DFT results

HSE gives Al₇Mg₅O₁₆ (P2/m) a maximum absolute local magnetic moment on O (atomic-sphere integration) of 0.14 Bohr magnetons.
HSE gives CoMgSrF₆ (P-31c) a maximum absolute local magnetic moment on Co (atomic-sphere integration) of 2.66 Bohr magnetons.
HSE gives PbTlNa₂Cl₆ (R3) a maximum absolute local magnetic moment on Tl (atomic-sphere integration) of 0.29 Bohr magnetons.
HSE predicts that CoSrF₆ (R-3) has a maximum absolute local magnetic moment on Co (atomic-sphere integration) of 0.92 Bohr magnetons.
HSE gives TiBrCl (Pmn2₁) a maximum absolute local magnetic moment on Ti (atomic-sphere integration) of 1.54 Bohr magnetons.
HSE gives InPbAg₂F₈ (P-1) a maximum absolute local magnetic moment on Ag (atomic-sphere integration) of 0.34 Bohr magnetons.
HSE gives TiF₃ (Cmmm) a maximum absolute local magnetic moment on Ti (atomic-sphere integration) of 0.73 Bohr magnetons.
HSE predicts that PaCaF₆ (Fm-3m) has a maximum absolute local magnetic moment on Pa (atomic-sphere integration) of 0.79 Bohr magnetons.
HSE predicts that UKCsCl₆ (P-31c) has a maximum absolute local magnetic moment on U (atomic-sphere integration) of 1.88 Bohr magnetons.
HSE gives SnMnZnF₆ (P-31c) a maximum absolute local magnetic moment on Mn (atomic-sphere integration) of 4.28 Bohr magnetons.
HSE predicts that Ti₃Ga₈Sr₃O₂₀ (P-1) has a maximum absolute local magnetic moment on Ti (atomic-sphere integration) of 0.67 Bohr magnetons.
HSE predicts that thiospinel Ti₂CuS₄ (Fd-3m) has a maximum absolute local magnetic moment on Ti (atomic-sphere integration) of 0.47 Bohr magnetons.
HSE predicts that Nb₄H₃S₈ (P-6m2) has a maximum absolute local magnetic moment on Nb (atomic-sphere integration) of 0.49 Bohr magnetons.
HSE gives HgLi₂K₃F₉ (P-3m1) a maximum absolute local magnetic moment on Hg (atomic-sphere integration) of 0.58 Bohr magnetons and a maximum absolute local magnetic moment on F (atomic-sphere integration) of 0.24 Bohr magnetons.
HSE predicts that Bi2PdIrO8 (P2/m) has a maximum absolute local magnetic moment on Ir (atomic-sphere integration) of 0.75 Bohr magnetons and a maximum absolute local magnetic moment on O (atomic-sphere integration) of 0.10 Bohr magnetons.
HSE gives Mn₂PbI₆ (C2/m) a maximum absolute local magnetic moment on Mn (atomic-sphere integration) of 4.64 Bohr magnetons.
In experiments on CrPbO3 (Pm-3m), the ordered moment is 2.2 μB (cubic perovskite, powder, for Cr, neutron diffraction). HSE gives CrPbO₃ (Pm-3m) a maximum absolute local magnetic moment on Cr (atomic-sphere integration) of 2.06 Bohr magnetons and a maximum absolute local magnetic moment on O (atomic-sphere integration) of 0.13 Bohr magnetons.
HSE predicts that NpRhCd₂O₈ (Cmmm) has a maximum absolute local magnetic moment on Rh (atomic-sphere integration) of 0.80 Bohr magnetons and a maximum absolute local magnetic moment on O (atomic-sphere integration) of 0.41 Bohr magnetons.
HSE gives KMn4(PO4)3 (Pnma) a maximum absolute local magnetic moment on Mn (atomic-sphere integration) of 4.19 Bohr magnetons.
HSE predicts that Sc₃Mg₄Si₈O₂₄ (P2) has a maximum absolute local magnetic moment on Sc (atomic-sphere integration) of 0.33 Bohr magnetons.
HSE predicts that CrFr₂F₅ (P4/mmm) has a maximum absolute local magnetic moment on Cr (atomic-sphere integration) of 2.42 Bohr magnetons.
HSE gives Ca2NbVO6 (P-1) a maximum absolute local magnetic moment on V (atomic-sphere integration) of 1.48 Bohr magnetons.
HSE gives TiV3O8 (Cc) a maximum absolute local magnetic moment on V (atomic-sphere integration) of 0.77 Bohr magnetons.
HSE predicts that Ni2CoCl6 (C2/m) has a maximum absolute local magnetic moment on Co (atomic-sphere integration) of 2.68 Bohr magnetons, a maximum absolute local magnetic moment on Ni (atomic-sphere integration) of 1.68 Bohr magnetons and a maximum absolute local magnetic moment on Cl (atomic-sphere integration) of 0.14 Bohr magnetons.